Computed values

- Ge3SSeTe in Cm: DFT-PBEsol lattice constant a 7.060 Å, lattice constant b 3.958 Å, lattice constant c 9.616 Å
- Cs2O4S in Pnma, orthorhombic: DFT-r2SCAN lattice constant a 8.281 Å, lattice constant c 10.959 Å; vs experiment: a = 8.218, b = 6.244, c = 10.916 Å (diffraction, on the paper's own axes)
- BaCuBiSe3 in P21/m: DFT-HSE06 lattice constant a 8.970 Å, lattice constant b 4.218 Å, lattice constant c 9.235 Å, density 6.340 g/cm³, mean distance to the nearest neighbour 2.778 Å, β of the conventional cell 104.1 °
- Au2CoCuSn4 in P2/m, monoclinic, substitutional Pt impurity at the Cu site, sublattice concentration 1/4: DFT-r2SCAN lattice constant a 5.319 Å, lattice constant b 4.167 Å, lattice constant c 7.227 Å, mean distance from the doped site to its 8 nearest neighbours 2.734 Å, change in volume per atom 0.723 %
- 4H-SZn in P6_3mc, hexagonal, (0001) biaxial strain, ε = +1.2%: DFT-PBEsol lattice constant a 3.832 Å, lattice constant c 12.30 Å, density 4.137 g/cm³, mean distance to the nearest neighbour 2.327 Å, shortest distance from S to its first shell of neighbours 2.324 Å, longest distance from S to its first shell of neighbours 2.336 Å; vs experiment: unstrained SZn (4H, P63mc): a = 3.82, c = 12.48 Å; unstrained SZn (phase not stated): density = 4.09 g/cm³ (300 K)
- D019 SnV3: DFT-r2SCAN lattice constant a 5.619 Å, lattice constant c 4.506 Å, density 7.320 g/cm³, mean distance to the nearest neighbour 2.599 Å, shortest distance from Sn to its first shell of neighbours 2.814 Å, longest distance from Sn to its first shell of neighbours 2.874 Å; vs experiment: a = 5.694, c = 4.555 Å (diffraction)
- Pd5Sn7 in I4mm, tetragonal, substitutional In impurity at the Sn site (site 2 of 3), sublattice concentration 1/21: DFT-r2SCAN lattice constant a 8.718 Å, lattice constant c 6.638 Å, mean distance from the doped site to its 10 nearest neighbours 3.031 Å, change in volume per atom -0.355 %
- W3FeB3 in Cmcm: DFT-r2SCAN lattice constant a 3.160 Å, lattice constant b 8.450 Å, lattice constant c 10.74 Å
- Cl8Hg2K2Pd in C2/m, monoclinic, (100) biaxial strain, ε = -1.5%: DFT-HSE06 lattice constant a 11.43 Å, lattice constant b 6.809 Å, lattice constant c 9.975 Å, density 3.885 g/cm³, mean distance to the nearest neighbour 2.465 Å, shortest distance from K to its first shell of neighbours 3.284 Å
- B3KO5 in P2_1/c, monoclinic: r2SCAN+D4 lattice constant a 9.237 Å, lattice constant b 6.629 Å, lattice constant c 21.061 Å, cell angle β 94.64 degrees
- Dy4GaS9Sb in Aea2, orthorhombic: BEEF-vdW lattice constant a 13.605 Å, lattice constant b 13.966 Å, lattice constant c 14.190 Å; vs experiment: a = 13.476, b = 13.81, c = 14.011 Å (293 K, diffraction, on the paper's own axes)
- SiTa2 in I4/mcm, tetragonal, substitutional Al impurity at the Ta site, sublattice concentration 1/16: DFT-r2SCAN lattice constant a 6.174 Å, lattice constant c 5.015 Å, mean distance from the doped site to its 15 nearest neighbours 3.005 Å, change in volume per atom -0.501 %
- Co3MnPd in Imm2, orthorhombic, (010) biaxial strain, ε = -1.2%: DFT-PBEsol (remark: doubtful) lattice constant a 2.497 Å, lattice constant b 3.514 Å, lattice constant c 12.67 Å, density 10.10 g/cm³, mean distance to the nearest neighbour 2.385 Å, shortest distance from Mn to its first shell of neighbours 2.358 Å
- Al4S7Sr in C2/c, monoclinic, -1% axial strain in the [010] direction: DFT-r2SCAN lattice constant a 16.49 Å, lattice constant b 10.78 Å, lattice constant c 6.825 Å, density 2.396 g/cm³, mean distance to the nearest neighbour 2.289 Å, shortest distance from Sr to its first shell of neighbours 2.943 Å
- CdCsCuSe2 in Cmme, orthorhombic: DFT-r2SCAN lattice constant a 6.685 Å, lattice constant b 14.69 Å, lattice constant c 6.118 Å, density 5.161 g/cm³, mean distance to the nearest neighbour 2.634 Å
- BiC2ZnZr4 in P-6m2, hexagonal: DFT-r2SCAN lattice constant a 3.393 Å, lattice constant c 14.38 Å, density 7.682 g/cm³, mean distance to the nearest neighbour 2.503 Å, shortest distance from Bi to its first shell of neighbours 3.143 Å, longest distance from Bi to its first shell of neighbours 3.393 Å
- Cu2GeSe4Sr in Ama2, orthorhombic: DFT-r2SCAN lattice constant a 10.76 Å, lattice constant b 10.82 Å, lattice constant c 6.571 Å; vs experiment: a = 10.807, b = 10.735, c = 6.541 Å (single crystal, single-crystal X-ray diffraction, on the paper's own axes)
- NbSi6Ta3V6 in Amm2, orthorhombic, substitutional Ti impurity at the Ta site (next to 5 Si, 2 Ta and 8 V), sublattice concentration 1/6: DFT-r2SCAN lattice constant a 4.888 Å, lattice constant b 12.90 Å, lattice constant c 7.112 Å, mean distance from the doped site to its 15 nearest neighbours 2.929 Å, change in volume per atom -0.123 %
- hexagonal Li3Sb in P63/mmc, Hg substituting for Li (9-fold site), 4.17% Hg: DFT-r2SCAN lattice constant a 4.688 Å, lattice constant c 8.354 Å, mean distance from the doped site to its 9 nearest neighbours 2.972 Å
- HfSb in P213, Ti substituting for Hf, 1 in 16: DFT-r2SCAN lattice constant a 5.599 Å, mean distance from the doped site to its 13 nearest neighbours 3.185 Å, change in volume per atom -0.605 %
- Ge2Os in C2/m, monoclinic: vdW-DF2 lattice constant a 9.369 Å, lattice constant b 3.276 Å, lattice constant c 8.005 Å, cell angle β 119.31 degrees
- Ba3Ga3Si2TaO14 in P321, Ge substituting for Ga, 1 in 6: DFT-HSE06 lattice constant a 8.484 Å, lattice constant c 5.275 Å, mean distance from the doped site to its 4 nearest neighbours 1.895 Å, change in volume per atom 0.087 %
- As2GeTe4 in R-3m, rhombohedral, substitutional C impurity at the As site, sublattice concentration 1/8: r2SCAN+rVV10 lattice constant a 4.071 Å, lattice constant c 40.45 Å, mean distance from the doped site to its 6 nearest neighbours 3.002 Å, change in volume per atom -0.823 %
- CaTaO2N in Pmc21: DFT (LDA) lattice constant a 7.691 Å, lattice constant b 5.474 Å, lattice constant c 5.597 Å
- CoMnS2 in P-4m2, tetragonal: r2SCAN+rVV10 lattice constant a 3.566 Å, lattice constant c 5.028 Å, density 4.622 g/cm³, mean distance to the nearest neighbour 2.162 Å
- C14H18Ag2Cl4N2 in C2/m, +3% biaxial strain in the (001) plane: HSE06+D3 lattice constant a 18.29 Å, lattice constant b 7.006 Å, lattice constant c 8.073 Å, density 1.961 g/cm³, mean distance to the nearest neighbour 1.303 Å, shortest distance from N to its first shell of neighbours 1.346 Å
- AuInNb in P6_3/mmc, hexagonal: DFT-r2SCAN lattice constant a 4.664 Å, lattice constant c 5.973 Å, density 11.94 g/cm³, mean distance to the nearest neighbour 2.790 Å, mean distance from Au to its 11 nearest neighbours 2.957 Å
- wurtzite CdS: BLYP lattice constant a 4.272 Å, lattice constant c 6.968 Å; vs experiment: a = 4.135, c = 6.749 Å (wurtzite, from (10-10) surface unit mesh, LEED intensity analysis)
- GaH2Rb in Pnma, orthorhombic, substitutional Zn impurity at the Ga site, sublattice concentration 1/16: DFT-r2SCAN lattice constant a 7.524 Å, lattice constant b 4.429 Å, lattice constant c 9.573 Å, mean distance from the doped site to its 2 nearest neighbours 1.677 Å, change in volume per atom 0.449 %
- N in C2221, at 2 GPa: HSE06+D3 (remark: doubtful: two programs disagree under rVV10) lattice constant a 3.724 Å, lattice constant c 6.229 Å, shortest distance from N to its first shell of neighbours 1.101 Å, longest distance from N to its first shell of neighbours 1.101 Å, change in volume -21.27 %
- O18Pb2Se5V3 in Pnma, orthorhombic: r2SCAN+rVV10 lattice constant a 16.704 Å, lattice constant b 10.686 Å, lattice constant c 8.991 Å; vs experiment: a = 17.013, b = 10.71, c = 9.059 Å (293 K, diffraction, on the paper's own axes)
- GePdS3 in C2/m, monoclinic: r2SCAN+rVV10 lattice constant a 14.18 Å, lattice constant b 3.462 Å, lattice constant c 9.102 Å, density 4.271 g/cm³, mean distance to the nearest neighbour 2.253 Å, β of the conventional cell 106.8 °; vs experiment: a = 14.217, b = 3.453, c = 9.079 Å (cell quoted from ICSD entry 408505, on the paper's own axes); GePdS3 (monoclinic): density = 4.298 g/cm³ (X-ray density)